Computed values

r2SCAN predicts that Na₂Ti₆O₁₃ (disodium hexatitanate) (C2/m) has an isochoric heat capacity (50 K) of 59 J/(mol K), an isochoric heat capacity (100 K) of 160 J/(mol K), an isochoric heat capacity (200 K) of 313 J/(mol K), an isochoric heat capacity (298 K) of 395 J/(mol K), an isochoric heat capacity (600 K) of 483 J/(mol K) and an isochoric heat capacity (1000 K) of 508 J/(mol K). When Na2Ti6O13 (C2/m) is measured, the heat capacity is 397.3 J/(mol K) (powder, 298.15 K, Stuve's low-temperature calorimetry merged with drop calorimetry).